Simulation summary

Crystal	Symmetry	System	Method	Remark	Result	measured
hexagonal YBeSi	P6₃/mmc	-	PBE	-	enthalpy of formation -0.7 eV/atom	-
AgCl	P63/mmc	temperature: 300, carriers: holes, doping: 19	phonons at Γ and the response to a field (r2SCAN+rVV10)	-	ε_s (AMSET input) 10.5; effective POP energy 22 meV	-
rock salt lead telluride	-	-	GFN1-xTB (tight binding)	-	bulk modulus B 96 GPa	bulk modulus = 39.8 GPa
tetragonal Sr₂MnP₂	P4/nmm	-	r2SCAN	-	magnetic moment per atom 0.0 μ_B/atom	-
tetragonal Al₂PSb	P4̄m2	-	PET-OMAD-S (machine-learned potential)	-	bulk modulus B 65 GPa	-
orthorhombic BeB₂C₂	Pbcn	-	HSE06	-	computed lowest direct bandgap 2.17 eV	-
hexagonal SrMoN₂	P6₃/mmc	-	r2SCAN	-	enthalpy of formation -0.8 eV/atom	-
rhombohedral Al₅PAs₄	R3m	-	r2SCAN+D3(BJ)	-	hole eff. mass (directional harmonic avg.) 0.307 m_0	-
HfMnAl	Amm2	-	r2SCAN	-	enthalpy of formation -0.4 eV/atom	-
hcp cadmium	P6₃/mmc	-	PBEsol	without LO-TO splitting	highest optical phonon frequency at Γ 118 1/cm	-
tetragonal NaGaAl	P4/nmm	-	phonons alone in PBEsol, at 300 K	-	300 K mean free path of conduction electrons 10.3 nm	-
rhombohedral lithium hexafluoroarsenate (LiAsF₆)	R3̄	-	r2SCAN+rVV10	-	lowest zone-centre optical mode frequency 126 1/cm; highest Γ-point phonon frequency including LO–TO splitting 759 1/cm	-
trigonal barium digermanide (BaGe₂)	P3̄m1	-	PBEsol	-	room-temperature resistivity 44 μΩ-cm	-
K2CuMnBr6	P21/c	-	r2SCAN+U+rVV10	-	crystallographic density D_x 4.06 g/cc; formation energy with respect to competing phases 25 meV atom⁻¹	-
cubic Lu₂CdS₄	Fd3̄m	-	HSE06	-	computed lowest direct bandgap 2.13 eV	band gap = 2.5 eV (powder, 300 K, optical)
tetragonal beryllium imide (BeNH)	P4/nmm	temperature: 300, carriers: electrons, doping: 19	strained cells' stresses (r2SCAN+rVV10)	-	input longitudinal modulus for the AMSET calculation 120 GPa	-
hcp rhenium	P6₃/mmc	(0001) in-plane biaxial strain of -1.2%	PBEsol	-	computed electronic band gap 0.0 eV	unstrained Re (P63/mmc): band gap = 0 eV (a metal, no gap)
triclinic BiCoAsO₆	P1	-	r2SCAN+U	-	crystallographic density D_x 6.58 g/cc; formation energy with respect to competing phases 128 meV atom⁻¹	-
orthorhombic K₂NiSe₂	Immm	-	r2SCAN+rVV10	-	mean atomic volume 25 Å³/atom	-
rhombohedral InAl₃As₄	R3m	-	PET-OMAD-S (machine-learned potential)	-	mean atomic volume 24 Å³/atom	-
rutile tin dioxide	P4₂/mnm	uniaxial strain ∥ [001]: +1%	LDA	-	computed minimum direct band gap 0.743 eV	unstrained SnO2 (tetragonal, P42/mnm): band gap = 3.6 eV
rock-salt HfN	Fm-3m	+3% uniaxial strain along [001]	PBEsol	-	wavenumber of the lowest-lying optical phonon at the Brillouin zone centre (negative if imaginary) 419.4 1/cm; phonon-limited in-plane resistivity ρ_ab at 300 K 11.51 μΩ-cm; c-axis electron-phonon resistivity at 300 K 16.60 μΩ-cm; λ_e-ph 0.806; average distance an electron travels between collisions at 300 K 5.344 nm	unstrained HfN (cubic, Fm-3m): resistivity = 33 μΩ cm (298 K); unstrained HfN (rock-salt, Fm-3m): resistivity = 33 μΩ cm (bulk, approximate)
YbAuCd	P-62m	-	r2SCAN	-	enthalpy of formation -0.7 eV/atom	-
cubic Cs₂GeH₆	Fm3̄m	-	PBEsol	-	wavenumber of the lowest-lying optical phonon at the Brillouin zone centre (negative if imaginary) 69.74 1/cm; direction-averaged optical dielectric constant 3.593; orientationally averaged refractive index in the long-wavelength limit 1.896; double refraction (n_e − n_o) 0.000	-
CeCrTaO6	Cm	-	PBE	-	crystallographic density D_x 6.53 g/cc; formation energy with respect to competing phases 21 meV atom⁻¹; cohesion energy 6.71 eV/atom	-
anti-Ruddlesden-Popper Sr₄P₂O	-	-	PBE	-	computed electronic band gap 1.2 eV	-
orthorhombic hydrogen fluoride (HF)	Cmc2₁	-	r2SCAN, of the electrons alone, at long wavelengths	-	refractive index 1.330; double refraction 0.132	-
WSiN2	P3m1	-	r2SCAN	-	computed electronic band gap 0.0 eV	-
tetragonal Ag₂BeGeTe₄	I4̄	-	r2SCAN+rVV10	-	magnetic moment per atom 0.0 μ_B/atom	-
rhombohedral CsNi₂Se₃	R3̄m	-	r2SCAN+rVV10	-	crystallographic density D_x 5.42 g/cc; formation energy with respect to competing phases 7 meV atom⁻¹; cohesion energy 3.78 eV/atom	-
Na9Sm6NbO16	P-42m	-	HSE06	4f levels left out	computed electronic band gap 5.3 eV	-
hexagonal NbAlB₄	P6/mmm	-	r2SCAN	-	line resistivity at 8 nm linewidth and 300 K (square cross-section, r2SCAN) 26.1 μΩ-cm	-